Task: estimate the r²SCAN+U result for SrUF6 (space group Fm-3m).
Answer: sizes of spin moments (with spin-orbit coupling, U) 1.57 μB and net spin moment (with spin-orbit coupling) 1.90 μB per formula unit

Q: What does r²SCAN with HSE06 band edges give for an O-site vacancy in Cu1 Ga1 O3 S1 Sr2 (space group P4/nmm) (site 4f at 0.75 0.25 0.29) (remark: further charges may be stable)?
A: The transition level above valence band (+2/+1) is 0.94 eV, the transition level below conduction band (+2/+1) is 1.13 eV, the transition level above valence band (+1/0) is 1.01 eV and the transition level below conduction band (+1/0) is 1.05 eV.

Q: What does r²SCAN give for ordered V$_2$In$_{0.5}$Ga$_{0.5}$C (space group P-6m2)?
A: The elastic constant (C11) is 337 GPa, the elastic constant (C12) is 81.6 GPa, the elastic constant (C13) is 112 GPa, the elastic constant (C33) is 308 GPa and the elastic constant (C44) is 130 GPa.

Q: What does r²SCAN give for Cs2KPdF6 (space group I4/mmm)?
A: The largest spin moment within a sphere is 0.61 μB.

Q: What does r²SCAN give for the (001) surface of LuFe2Si2 (space group I4/mmm) (ending in half a plane of Lu over Si)?
A: The tensile surface stress averaged over directions is 1.9 N/m.

Q: What does r²SCAN give for Cu6 In1 (space group R-3)?
A: The volume is 13.0 Å³ per atom.

Q: What does HSE06 + SOC give for valence-band holes in Au1 In1 S3 Sn1 (space group Cmcm)?
A: The highest power factor over relaxation time (600 K) is 15 ×10¹⁰ W/(m K² s) and the highest power factor over relaxation time (900 K) is 25 ×10¹⁰ W/(m K² s).

Task: estimate the r²SCAN result for Na3Li(SO4)2·6H2O (space group R3c).
Answer: volume 9.5 Å³ per atom

Task: estimate the HSE result for Al1 B2 N3 (space group Imm2) (+2% biaxial strain in the (010) plane).
Answer: computed smallest direct gap 4.953 eV

Task: estimate the r²SCAN+rVV10 result for Al1 Bi1 Se1 (space group P2$_1$/m).
Answer: shear modulus 12.2 GPa, Young's modulus 30.5 GPa, Poisson ratio 0.24, density 5.83 g/cm³, hydrostatic bulk modulus 17.3 GPa and universal anisotropy index 3.0

Task: estimate the r²SCAN result for MnCo5Ge3 (space group P63/mcm).
Answer: volume 11.8 Å³ per atom

Task: estimate the PET-MAD-S 1.6 (machine-learned potential) result for delafossite copper indium oxide.
Answer: volume 13.6 Å³ per atom
In the lab, it shows a volume of 13.60 Å³/atom (diffraction).

Task: estimate the HSE06 + SOC result for Os1 Sb1 Te1 (space group P2$_1$/c).
Answer: undoped Seebeck coefficient (900 K) 125 μV/K

Task: estimate the r²SCAN+rVV10 result for CeErTe3 (space group Cmcm).
Answer: mean electron mass 0.56 electron masses

Task: estimate the r²SCAN result for La1 Mg5 Rh6 (space group Cmmm).
Answer: mean Bader basin volume (La) 18.0 Å³, mean Bader basin volume (Mg) 5.4 Å³ and mean Bader basin volume (Rh) 24.4 Å³

Task: estimate the r²SCAN result for In4 Mg1 Sc3 (space group I4/mmm).
Answer: permittivity at 633 nm (ε1) 2.4 and permittivity at 633 nm (ε2) 20

Q: What does SevenNet-l3i5 (machine-learned potential) give for yttrium selenide fluoride (space group P4/nmm)?
A: The lowest optical phonon at the zone centre (negative if imaginary) is 87.75 cm⁻¹.

Task: estimate the vdW-DF3-opt2 result for Ga1 Ti2 (space group P6$_3$/mmc).
Answer: volume 15.8 Å³ per atom
When it is measured, the volume is 16.15 Å³/atom (diffraction).

Q: What does r²SCAN give for La3AlCrS7 (space group P21)?
A: The rms displacement at 298 K (La, a) is 0.088 Å, the rms displacement at 298 K (La, b) is 0.105 Å, the rms displacement at 298 K (La, c) is 0.088 Å, the rms displacement at 298 K (Al, a) is 0.097 Å, the rms displacement at 298 K (Al, b) is 0.082 Å and the rms displacement at 298 K (Al, c) is 0.096 Å.

Task: estimate the r²SCAN result for K2NdP5O15 (space group Cc).
Answer: hole mass (along b) 30 m_e and hole mass (at 2° from a) 41 m_e

Task: estimate the HSE result for a Se antisite on the Ge site in Ge1 K2 Se3 (space group P-1) (remark: further charges may be stable).
Answer: transition level above valence band (+2/0) 0.31 eV, transition level below conduction band (+2/0) 2.36 eV, transition level above valence band (0/-1) 1.88 eV, transition level below conduction band (0/-1) 0.79 eV, transition level above valence band (-1/-2) 2.08 eV and transition level below conduction band (-1/-2) 0.59 eV

Q: What does r²SCAN with HSE06 band edges give for a N-on-O substitution in Ca2 O10 Si2 Sn1 Ti1 (space group P-1) (site 2i at 0.1 0.68 0.87, in the growth that favours it most) (remark: further charges may be stable)?
A: The formation energy with Fermi level at valence band top (charge +1) is 1.73 eV, the formation energy with Fermi level at valence band top (charge 0) is 3.44 eV and the formation energy with Fermi level at valence band top (charge -1) is 5.56 eV.

Task: estimate the r²SCAN result for the (110) surface plane of ordered Mg$_{0.25}$Zn$_{0.75}$S (space group P-43m) (top layer Zn$_2$S$_2$, then MgZnS$_2$ and, on the other side, top layer MgZnS$_2$, then Zn$_2$S$_2$).
Answer: mean surface energy 0.57 J/m² and mean tensile surface stress averaged over directions 0.2 N/m

Q: What does r²SCAN give for Cs3Ca2H7 (space group I4/mmm)?
A: The shear modulus is 12.8 GPa, the Young's modulus is 31.4 GPa, the Poisson ratio is 0.23, the density is 3.09 g/cm³, the hydrostatic bulk modulus is 18.9 GPa and the universal anisotropy index is 0.51.

Task: estimate the r²SCAN result for LiAgZnF4 (space group Imma).
Answer: electron density of states mass 0.58 m_e, effective density of conduction states at 300 K 1.1e+19 per cm³, distance to the next conduction band 4.44 eV, hole mass 12 m_e, hole density of states mass 14 m_e and effective density of valence states at 300 K 1.4e+21 per cm³

Q: What does r²SCAN+U and HSE06 give for F1 Mo1 O4 P1 (space group C2/m)?
A: The strongest infrared line is 959 cm-1, the strongest infrared line's intensity is 2896 km/mol, the total infrared intensity is 8624 km/mol and the highest polar longitudinal frequency is 1238 cm-1.

Q: What does r²SCAN+rVV10 with HSE06 band edges give for a Sr-on-Ag substitution in Ag3 As2 K3 (space group R-3m) (in the growth that favours it most)?
A: The formation energy with Fermi level in mid gap is 2.28 eV.

Q: What does r²SCAN+rVV10 give for P4/mbm Mo3B2(100) on P63/mmc BN(0001)?
A: The shortest distance across is 2.57 Å and the interface dipole is 1.35 eV.

Task: estimate the GLLB-SC result for C1 F2 Sc2 (space group R-3m) (+1.5% shear strain between [11-20] and [0001]) (remark: doubtful).
Answer: hole mass (harmonic mean over directions) 1.223 m_e

Task: estimate the r²SCAN result for an isolated Fe impurity in Cu1 P1 Zr4 (space group P4/mcc) (remark: it replaces P; with a chemical potential of -3.6 eV for the replaced atom).
Answer: heat of solution from its element -0.67 eV

Task: estimate the DD-RSH-CAM result for a Cd-site vacancy in Bi1 Br1 Cd1 S2 (space group C2/m) (site 2a at 0 0 0) (remark: further charges may be stable).
Answer: transition level above valence band (+4/+2) 0.72 eV, transition level below conduction band (+4/+2) 2.15 eV, transition level above valence band (+2/-2) 1.18 eV and transition level below conduction band (+2/-2) 1.68 eV

Task: estimate the HSE result for Sn2Te3 (space group Pnma).
Answer: computed least direct gap 0.39 eV, computed band gap with spin-orbit coupling 0.05 eV, density 6.12 g/cm³ and energy above competing phases 47 meV/atom